Simulation summary

We ran GW (G₀W₀@HSE06) on Ca2Sb (I4/mmm) and found that its calculated least direct gap is 0.96 eV, its quasiparticle weight at valence top is 0.74 and its quasiparticle weight at conduction bottom is 0.74. We ran r²SCAN on W/CdS(0001) and found that its interface energy is 1.35 J/m². When Ca5Pb3 (P6_3mc) is calculated with r²SCAN, the calculated least direct gap is 0.15 eV and the calculated band gap with spin-orbit coupling is 0.13 eV. When HfTi3Ru2 (P4/mmm) is calculated with r²SCAN, the mean Bader basin volume (Hf) is 21.9 Å³, the mean Bader basin volume (Ti) is 10.9 Å³ and the mean Bader basin volume (Ru) is 20.8 Å³. We ran r²SCAN on Al4P3As (R3m) (biaxially strained by -1.5% in the (0001) plane) and found that its lowest optical phonon at the zone centre (negative if imaginary) is 73.45 cm⁻¹, its mean lattice thermal conductivity at 300 K is 59.00 W/(m K), its lattice thermal conductivity across the c axis at 300 K is 70.26 W/(m K) and its mean lattice thermal conductivity at 300 K with a single isotope of each element is 59.00 W/(m K). When the (11-20) surface plane of PbSb2O6-type MnSb2O6 (10.4 Å slab) is calculated with HSE12s, the calculated band gap is 2.20 eV. In the lab, MnSb2O6 (P321) shows a band gap of 1.78 eV (nanostructure, photoacoustic spectroscopy). When BiBr3 (R-3) is calculated with HSE06+BSE, the binding energy of the lowest direct exciton is 0.725 eV and the refractive index at 589 nm with excitons is 2.529. We ran r2SCAN+rVV10 and r2SCAN on Ba2GeP2 (P2_1/c) and found that its electron Frohlich coupling is 0.804, its electron polaron binding is 20 meV, its electron polaron mass is 0.58 m_e, its hole Frohlich coupling is 1.06, its hole polaron binding is 27 meV and its hole polaron mass is 1.1 m_e. When zirconium on the yttrium site in YAgS2 (P2_12_12_1) (Zr doping level: 25%) is calculated with r2SCAN+D3(BJ)-ATM (remark: doubtful: the moment doesn't fit the electron count, so bands are partly filled on this k-mesh), the calculated widest gap near the Fermi level is 0.967 eV and the calculated gap between filled and empty levels is 0.000 eV. We ran HSE06 on Fe2ScSnO6 (P1) and found that its electronic permittivity is 4.59, its refractive index is 2.14, its birefringence is 0.067, its reflectance below the gap is 0.132 and its electronic polarisability is 14.7 Å³ per formula unit. When NiCoGaO4 (P4_122) (T = 300 K) is calculated with r2SCAN+U, the median free path (heat carriers) is 290 nm, the median speed (heat carriers) is 4.0 km/s and the median lifetime (heat carriers) is 53 ps. When the Si0.5625Ge0.4375/Si0.90625Sn0.09375 heterojunction, strained to Si0.75Ge0.25 (110) is calculated with HSE06+SOC, the calculated first layer's gap is 0.911 eV. When MnSc2CrO6 (P2_1/c) is calculated with r2SCAN+U (remark: without LO-TO splitting), the highest zone-center phonon frequency is 684 cm-1. When Rh5Ga4Al (P4/mmm) is calculated with r²SCAN, the absorption of a small sphere in water (400 to 700 nm) is 15 μm²/μm³ and the absorption of a small sphere in water (700 to 1350 nm) is 7.5 μm²/μm³. When arsenic on the germanium site (3-fold site) in Ge2SbSe3 (P-1) (1-in-12 replacement) is calculated with HSE06, the density of states within about 0.4 eV of the Fermi level is 0.165 states/eV per atom. When V6MnCo (Cmmm) (biaxially strained by -0.75% in the (010) plane) is calculated with r²SCAN, the lattice constant a is 5.763 Å, the lattice constant b is 17.50 Å, the lattice constant c is 5.763 Å, the density is 7.193 g/cm³, the mean distance to the nearest neighbour is 2.496 Å and the shortest distance from Co to its first shell of neighbours is 2.512 Å. We ran r²SCAN on phosphorus on the selenium site next to a selenium vacancy defect in 2H-WSe2 and found that its binding energy (positive if they attract) (P_Se(0) + v_Se(0) → P_Se–v_Se(0)) is 0.06 eV and its binding energy (positive if they attract) (P_Se(-1) + v_Se(0) → P_Se–v_Se(-1)) is 0.02 eV. We ran r²SCAN on Sr2Pt9Al16 (Immm) and found that its permittivity at 633 nm (ε1) is -6.9 and its permittivity at 633 nm (ε2) is 13. When BeSnAsP (Cc) is calculated with TASK, the calculated excess of the least direct gap over the band gap in TASK is 0.23 eV. We ran r²SCAN on CuZnSnO4 (Imma) and found that its formation energy is -1.45 eV/atom. When TlPF6 (R-3m) is calculated with r²SCAN, the field gradient Vzz (Tl) is 3.32 ×10²¹ V/m², the field gradient's asymmetry (Tl) is 0.00, the field gradient Vzz (P) is -0.056 ×10²¹ V/m², the field gradient's asymmetry (P) is 0.00, the field gradient Vzz (F) is 18.7 ×10²¹ V/m² and the field gradient's asymmetry (F) is 0.07. We ran r2SCAN+rVV10 on C8H12FN7O3 (P-1) and found that its energy above hull is 121 meV/atom, its cohesive energy is 4.72 eV/atom and its density is 1.70 g/cm³. When V4GeC2As (P-6m2) is calculated with r²SCAN, the field gradient Vzz (As) is -10.6 ×10²¹ V/m², the field gradient's asymmetry (As) is 0.00, the quadrupole coupling size (As) is 79.6 MHz and the highest NQR line (As) is 39.8 MHz. When V2AlC/AlN(000-1) is calculated with r²SCAN, the interface energy is 2.85 J/m². When CaZr(SO4)3 (R3c) is calculated with r²SCAN, the hole Frohlich coupling is 12.8 and the mean longitudinal polar phonon is 72 meV. When PbCdUO6 (Cmmm) is calculated with r²SCAN (remark: no self-trapped carrier was found), the electron self-trapping energy is 0.00 eV. When Cs2KSn2Cl7 (I4/mmm) is calculated with r2SCAN+rVV10, the mean electron effective mass is 0.37 m_e. When HfAgZn (P4/nmm) is calculated with PET-MAD-S 1.6 (machine-learned potential), the lowest optical phonon at the zone centre (negative if imaginary) is 65.80 cm⁻¹. When the (210) surface of Ni3PdGe4 (P21/m) (no spin) is calculated with r²SCAN, the surface energy is 1.34 J/m2. When bromine on the selenium site in Mg3TeSe2 (Cc) (under growth conditions most conducive to the defect, on the 4a site at (0.39, 0.25, 0.63)) is calculated with r2SCAN+rVV10 with HSE06 band edges, the formation energy with Fermi level in mid gap is -0.08 eV. We ran r²SCAN on ZrIrGe (Pnma) and found that its reflectance (450 nm) is 46 %, its reflectance (550 nm) is 48 %, its reflectance (633 nm) is 53 % and its reflectance (650 nm) is 53 %. When Fe4CoIrSi2 (P-4m2) is calculated with r²SCAN, the magnetisation is 1.33 T and the spin polarisation at Fermi level is 10 %.